formula; symmetry; case; method; result; experiment
(100) Ba2Au5Ga surface; I4mm; film thickness 9.8 Å; r2SCAN; surface energy 0.70 J/m²; -
CdGexSi1−xP2 (x = 0.875); I-42d; random-alloy phase; HSE06; calculated band gap with spin-orbit coupling 1.79 eV; -
BaSr5Zn4; P4/mmm; -; r2SCAN; "log moment slope with log volume 2.38; hydrostatic bulk modulus 20.5 GPa"; -
Bi12GeO20; I23; -; HSE06; calculated least direct gap 4.04 eV; -
Eu2AsI; R-3m; -; r2SCAN; net magnetic moment 3.50 μB per atom; -
SrHgSnS4; Ama2; -; r2SCAN+rVV10; "energy above hull 18 meV/atom; cohesive energy 3.64 eV/atom; density 4.92 g/cm³; formation energy with spin-orbit coupling -1.008 eV/atom"; SrHgSnS4 (orthorhombic): density = 4.966 g/cm³ (calculated from X-ray cell)
ThRuHg; Cmcm; -; r2SCAN; "permittivity at 633 nm (ε1) -0.70; permittivity at 633 nm (ε2) 20"; -
Ir2Zn3Ga; C2/c; -; r2SCAN; "plasma frequency 3.90 eV; rms Fermi velocity 5.01 ×10⁵ m/s; resistivity times mean free path 17.7 ×10⁻¹⁶ Ω m²; lowest plasma frequency 3.33 eV; highest plasma frequency 4.44 eV; resistivity times mean free path along best axis 14.7 ×10⁻¹⁶ Ω m²"; -
CaLa2Co2; Cmmm; -; r2SCAN+SOC; "orbital moments (spins along a, Ca) 0.000 μB; orbital moments (spins along a, Co) 0.062 μB; orbital moments (spins along c, Ca) 0.002 μB; orbital moments (spins along c, Co) 0.061 μB"; -
CuAg8; I4/mmm; -; r2SCAN; "shear modulus 31.0 GPa; Young's modulus 84.8 GPa; Poisson ratio 0.37; density 10.3 g/cm³; hydrostatic bulk modulus 107 GPa; universal anisotropy index 1.5"; -
RePd4Ag; Pmmm; -; BEEF-vdW; density of states within about 0.2 eV of the Fermi level 0.726 states/eV per atom; -
(11-20) Cs3GaF6 surface; R-3; film thickness 6.7 Å; HISS+SOC; surface ionization energy 8.75 eV; -
YZr3Co8; R3m; -; r2SCAN+SOC; spin magnetisation 0.51 T; -
Co6AlGa; P4/mmm; +1.5% equibiaxial strain in (110); PBEsol+DMFT; "largest lasting moment of a d shell in the paramagnet 0.871 μB; largest instantaneous moment of a d shell 1.610 μB; mass enhancement of the quasiparticles 2.066"; -
Cu3SbSe4; I-42m; -; PBE; "lattice constant a 5.732 Å; lattice constant c 11.414 Å"; a = 5.654 Å
TaNb6Sb; Amm2; -; r2SCAN; "permittivity at 633 nm (ε1) -4.6; permittivity at 633 nm (ε2) 24"; -